Calculated properties

With r²SCAN, we obtain for hexagonal PtMgLa (space group P-62m, #189) a cell volume per atom of 23.5 A^3/atom. Calculations on SrIrRhSe6 (space group P312) with PBEsol yield a cell volume per atom of 23.0 A^3/atom. Calculations on amorphous Ta78Ti17Si5 oxide with r²SCAN+rVV10 (remark: a learned potential made the glass) yield a Cahill-Watson-Pohl minimum thermal conductivity at T = 300 K of 0.80 W/(m K), a high-temperature minimum thermal conductivity (Cahill model) of 0.86 W/(m K), a longitudinal acoustic (LA) sound velocity v_LA of 4.24 km/s and a v_T of 2.32 km/s. Calculations on orthorhombic Al3RhScY2Ge2 (space group Amm2, #38) with r²SCAN yield an E_form of -0.94 eV per atom. Calculations on tetragonal CoCdNa2O4 (space group I-4, #82) with r²SCAN+U yield a cell volume per atom of 12.9 A^3/atom. With r²SCAN, we obtain for tetragonal CuMgCaGe2 (space group I-4m2, #119) a C_abs/V of a small sphere in water (400–700 nm) of 13 μm²/μm³ and a C_abs/V of a small sphere in water (700–1350 nm) of 9.8 μm²/μm³. Calculations on the (10-10) surface of Ti2GeN (space group P63/mmc) (ending in Ge (out of Ti2Ge) over 2 Ti (out of Ti2Ge) and 2 N) with r²SCAN yield a WF of 3.57 eV. Calculations on cubic Zn4MoV (space group F-43m, #216) with r²SCAN yield an optical dielectric constant (real part, 633 nm) of 20 and an imaginary permittivity ε″ at 633 nm of 27. Calculations on amorphous Sn18.5Ga17.8O63.7 with r²SCAN (remark: a learned potential made the glass) yield a static dielectric constant ε_0 of 14.078. With r²SCAN, we obtain for Sr4CaAu2O8 (space group I4/mmm) a distance to the convex hull of 42 meV atom⁻¹, a cohesion energy of 4.77 eV per atom, a density of 6.91 g/cm³ and a formation energy with SOC of -2.195 eV per atom. With r²SCAN+rVV10, we obtain for tetragonal BiSr2Ba2SbO (space group I4mm, #107) a c_v at 298 K of 0.212 J/g·K. Calculations on amorphous selenium with r²SCAN+rVV10 (remark: a learned potential made the glass) yield a harmonic vibrational heat capacity per unit mass at 500 K of 0.311 J/g·K and a harmonic vibrational heat capacity per unit mass at 600 K of 0.312 J/g·K. With r²SCAN+rVV10, we obtain for triclinic Ga2HgSe3S (space group P1, #1) a C44 of 32.7 GPa, a C55 of 32.2 GPa, a C66 of 28.8 GPa, a C14 of 1.5 GPa, a C15 of -3.8 GPa and a C16 of 2.0 GPa. In the lab, AlOCl (Pmmn) shows a formation enthalpy of -2.746 eV/atom (powder, 298 K, solution calorimetry). Calculations on orthorhombic AlOCl (space group Pmmn, #59) with revPBE+D3 yield an E_form of -2.38 eV per atom. With optB88-vdW, we obtain for orthorhombic Hg3Au4 (space group Immm, #71) a near-Fermi-level density of states (DOS, window half-width ≈ 0.2 eV) of 0.294 states/eV per atom. With r²SCAN, we obtain for rhombohedral MgCuF6 (space group R-3, #148) a mean Cu Bader volume of 6.3 Å³, a mean Mg Bader volume of 4.6 Å³ and a mean F Bader volume of 13.2 Å³. Calculations on a neutral platinum vacancy in cubic Zn4Pt9Mg12 (space group F-43m, #216) with r²SCAN yield a ΔM_tot per vacancy of 0.00 μ_B. With r²SCAN, we obtain for CuSnF6 (space group C2/c) (at 300 K) a lattice thermal conductivity κ_L of an individual 100 nm crystallite along the a axis of 2.2 W/(m K), a κ_L ∥ b (within one 100 nm grain) of 2.2 W/(m K) and an intragranular κ_lat along the c axis (grain size 100 nm) of 2.6 W/(m K). With r²SCAN, we obtain for CoNiAl2 (space group Cm) a density of 6.053 g/cm³, a mean NN distance of 2.432 Å, a lattice parameter a of 8.762 Å, a b-axis length of 2.759 Å, a c-axis length of 4.077 Å and a β angle of the conventional unit cell of 107.2 deg. Calculations on tetragonal Co2TbB2 (space group I4/mmm, #139) with r²SCAN yield a Fermi-level DOS projected onto Tb 5d orbitals (per eV per Tb atom) of 0.35, a Fermi-level DOS projected onto Co 3d orbitals (per eV per Co atom) of 0.35 and a Fermi-level DOS projected onto B 2p orbitals (per eV per B atom) of 0.14. With r²SCAN with HSE06 band edges, we obtain for a silicon vacancy in tetragonal Ba3SiO5 (space group I4/mcm, #140) (remark: further charges may be stable) a (3-/4-) defect level above the top of the valence band of 1.96 eV and a (3-/4-) defect level below the bottom of the conduction band of 3.05 eV. Experimentally, unstrained Zr2Si (I4/mcm) has a volume of 19.39 Å³/atom (diffraction). With mBEEF, we obtain for tetragonal Zr2Si (space group I4/mcm, #140) (under biaxial strain of -0.8% in the (001) plane) a cell volume per atom of 18.9 A^3/atom. Calculations on tetragonal AuPd2Mg6 (space group P42/mnm, #136) with r²SCAN yield a B_0 of 69 GPa. With rev-vdW-DF2, we obtain for V3In (space group P4/mmm) a Debye temperature from elastic constants of 411.6 K.